Computed values

Within r2SCAN, tetragonal Na₂AgBr₃ in I4/mmm, #139 is found to have a static k value of 8.6.
NiTi2O5 in C2/c was studied in r2SCAN, with HSE06's ε∞, where its static k value equals 31.0.
Within PBEsol, cubic gadolinium(III) oxide is found to have a static k value of 15.5. In the lab, Gd2O3 (Ia-3) shows a static permittivity of 14 (cubic anti-bixbyite).
Within r2SCAN, RbNa2AuO2 in Pnnm is found to have a static k value of 9.8.
Within PBEsol, KLi2PO3S in Cm is found to have a static k value of 8.5.
Cs2HgGeSe4 in I-42m (-3.6% uniaxial strain along [110], other dimensions held) was studied in PBEsol, where its static k value equals 9.9.
silinaite (NaLiSi₂O₅·2H₂O) was studied in r2SCAN, where its static k value equals 5.2.
Within r2SCAN, rhombohedral samarium oxide fluoride is found to have a static k value of 12.4.
MgZn4STe4 in I-4m2 was studied in PBEsol (remark: doubtful), where its static k value equals 10.8.
rhombohedral NaCrSe₂ in R3̄m, #166 was studied in r2SCAN and HSE06, where its static k value equals 11.6.
tetragonal magnesium antimonate in P4₂/mnm, #136 was studied in r2SCAN, where its static k value equals 10.0.
triclinic TeS in P1, #1 was studied in PBEsol (remark: doubtful), where its static k value equals 33.0.
Within r2SCAN0, orthorhombic K₂HfO₃ in Pmc2₁, #26 is found to have a static k value of 6.9.
monoclinic samarium calcium oxoborate in Cm, #8 was studied in r2SCAN, where its static k value equals 10.5.
orthorhombic MgPd₃O₆ in Cmmm, #65 was studied in r2SCAN, where its static k value equals 17.0.
Be2TeSe in P-4m2 was studied in r2SCAN, where its static k value equals 8.0.
Within r2SCAN, lithiotantite (LiTa₃O₈) is found to have a static k value of 27.6.
Within r2SCANh, monoclinic Hg₅Zn₇S₁₂ in C2, #5 is found to have a static k value of 12.3.
monoclinic Nb₂O₂(Se₂O₅)(SeO₃)₂ in Pc, #7 was studied in r2SCAN, where its static k value equals 15.3.
Within r2SCAN, Rh2O3(II)-type indium sesquioxide (+1.5% (001) biaxial strain) is found to have a static k value of 14.3.
triclinic La₄Se₅S in P1̄, #2 was studied in r2SCAN, where its static k value equals 17.9.
perovskite gadolinium scandium oxide was studied in r2SCAN+rVV10, with HSE06's ε∞, where its static k value equals 24.7. As measured, it has a static permittivity of 23.8 (capacitance at room temperature).
orthorhombic TiPoO₄ in Cmc2₁, #36 was studied in r2SCANh, where its static k value equals 39.5.
Within r2SCAN+U, with HSE06's ε∞, triclinic Ca₈Cr₃RhV₄O₂₄ in P1̄, #2 is found to have a static k value of 44.5.
orthorhombic Dy₃GaO₆ in Cmc2₁, #36 was studied in HSE06, where its static k value equals 13.5.
monoclinic B₈O in Cm, #8 was studied in r2SCAN, where its static k value equals 7.0.
Within r2SCAN, K2Na3P3O10 in C2/c is found to have a static k value of 6.2.
LiSbS2 in R-3 was studied in r2SCAN, where its static k value equals 21.7.
rhombohedral CdGeIn₄O₈ in R3m, #160 was studied in r2SCAN, where its static k value equals 18.6.
Within r2SCAN and r2SCAN+rVV10, α-Ce(SO₄)₂·4H₂O is found to have a static k value of 11.0.
Within PBEsol, Ag2B2Te2SSe in C2 (remark: doubtful) is found to have a static k value of 13.0.
Within r2SCAN and HSE06, tetragonal SrMn₂As₂ in I4/mmm, #139 is found to have a static k value of 21.6.